CsAgCl2 (Cmcm)
functional: HSE06
calculated direct band gap: 4.25 eV
calculated E_g^SOC: 3.77 eV
experiment: band gap 4.17 eV (powder, UV-vis absorption)

Ba7H12F2 (P-6)
functional: HSE06
calculated direct band gap: 4.49 eV
calculated E_g^SOC: 4.40 eV

Ca₄AsTe₂Br (P2/m, #10)
functional: HSE06
calculated direct band gap: 1.63 eV
calculated E_g^SOC: 1.48 eV
calculated spin-orbit-corrected direct band-gap energy: 1.48 eV

Y₂LiSbO₆ (R3, #146)
functional: HSE06
calculated direct band gap: 5.58 eV